DFT results

compound; symmetry; theory; remark; result; experimental value
NaLi2Cu2S3; P-3m1; r2SCAN+rVV10; -; net magnetization 0.00 μ_B/atom; -
Zr2P2S; P-3m1; DFT (PBEsol); doubtful: it relaxed to a cell whose proportions differ from the given one's by over 8%; lowest optical phonon frequency at Γ (imaginary shown as negative) 28.57 cm-1; -
Na2B3O; Cmmm; r2SCAN+rVV10; -; net magnetization 0.00 μ_B/atom; -
CdGeN2; Pca21; DFT (r2SCAN); -; "density 6.76 g/cm3; energy above the convex hull of competing phases 6 meV per atom; energy of cohesion 3.73 eV atom⁻¹"; -
Li2CuAlAs2; Ibam; DD-r2SCANH with spin-orbit coupling; -; theoretical band gap 1.34 eV; -
LiAl(BH4)4; I-4; r2SCAN+rVV10; -; volume 8.8 Å³ per atom; -
ScF3; Pm-3m; r2SCAN, of the electrons alone, at long wavelengths; -; "refraction index 1.456; birefringence Δn 0.000"; refractive index = 1.4 (single crystal, refractometry at 589 nm)
HfZrSe4S2; Pm; r2SCAN+rVV10; -; "min. optical phonon freq. (Γ point) 12 cm-1; highest Γ-point phonon frequency including LO–TO splitting 352 cm-1"; -